compound, source, unit cell volume [Å³]
"ErNiSb (half-Heusler, MgAgAs type, F-43m, 12 atoms per cell)", measured, 243.8
"Nd2Zr2O7 (pyrochlore, Fd-3m, Z = 8)", measured, 1207
"SmF3 (Pnma, 16 atoms per cell, diffraction)", measured, 208
"MnAs (α, NiAs type, P63/mmc, Z = 2)", measured, 68.53
"C5H5O2 (P-1, Z = 4, 100 K, diffraction)", measured, 475.6
"Tm2O3 (cubic C-type (bixbyite), Ia-3, Z = 16)", measured, 1153
"CsInTe3O8 (P-1, 26 atoms per cell, 298 K, diffraction)", measured, 466.6
"V4Co2N (eta (filled Ti2Ni type), Fd-3m, 112 atoms per cell)", measured, 1277